DFT results

With DFT-PBEsol, we obtain for rhombohedral AgInSe$_{2}$ [R3m] an atomic volume of 27.5 A^3/atom. As measured, AgInSe2 (I-42d) has a volume of 27.00 Å³/atom (diffraction).
With DFT-PBEsol, we obtain for orthorhombic RuCoAl [Cmcm] (+1.6% biaxial strain parallel to (001)) a min. optical phonon freq. at Γ (imag. as negative) of -28.89 1/cm.
With SG4, we obtain for LiNbCoAl [F-43m] a min. optical phonon freq. at Γ (imag. as negative) of 233.4 1/cm, a photon energy at which the absorption coefficient reaches 10 μm⁻¹ of 1.243 eV, a 589 nm reflectivity of 69.63 %, a refractive index at 589 nm of 5.562, an imaginary refractive index (589 nm) of 5.495 and a refractive index at 193 nm of 1.646.
With DFT (r2SCAN), we obtain for tetragonal ordered Zr$_{0.2}$Ti$_{0.8}$Ru [P4/mmm] an atomic volume of 15.0 A^3/atom.
With PBEsol on HSE06 bands + SOC, we obtain for holes in chalcopyrite AgGaS2 [I-42d] (remark: The power factor isn't converged with the carriers' mesh of wavevectors) a μ$_{drift}$ (300 K) of 37 cm²/(V s), a weighted carrier mobility at 300 K of 42 cm²/(V s), a diffusion coefficient D at 300 K of 0.96 cm²/s, a τ$_{m}$(300 K) of 21 fs, an acoustic phonon contribution to resistivity (to the nearest 5%) of 5 and a conductivity effective mass at 300 K of 1.0 m_0.
With DFT (r2SCAN), we obtain for trigonal Ca$_{3}$LaZn$_{8}$ [P3m1] a ρλ along the worst axis of 32.7 ×10⁻¹⁶ Ω m².
With PBEsol+DMFT at 600 K with J = 0.5 eV and a fixed double counting, paramagnetic, we obtain for Co2CrSi [Fm-3m] (j: 0.5, double counting: fixed, bands: pbesol, kelvin: 600) a charge gap of the paramagnetic DMFT solution of 0.0 eV, a ratio of the DMFT effective mass to the band mass of 2.20, a γ per formula unit (DMFT) of 57.9 mJ/(mol K²), a maximum persistent local magnetic moment along one axis in the paramagnetic state (DMFT) of 1.53 μB and a largest single-axis instantaneous local moment from dynamical mean-field theory of 2.33 μB.
With DFT (r2SCAN), we obtain for orthorhombic Ba$_{2}$Pt$_{5}$Ga$_{4}$ [Fmmm] an atomic volume of 20.6 A^3/atom.
Calculations on cubic Cs$_{2}$PbPdCl$_{6}$ [Fm-3m] with r2SCAN+rVV10 yield a formation energy per atom of -1.61 eV/atom.
Calculations on Ba3V2O3S4 [P63] with DFT (r2SCAN) yield an E_above_hull of 0.0 meV per atom, a cohesive energy (E$_{coh}$) of 5.40 eV/atom and a crystal density of 4.27 g cm⁻³.
Calculations on Li2ZrTeO6 [R3] with r2SCAN+rVV10 yield a net spin moment of 0.00 μ_B/atom.
Calculations on orthorhombic K$_{4}$RaH$_{6}$ [Cmcm] with DFT (r2SCAN) yield a V$_{zz}$ at the Ra nucleus of -12.5 ×10²¹ V/m² and a Ra quadrupolar asymmetry parameter η$_{Q}$ of 0.25.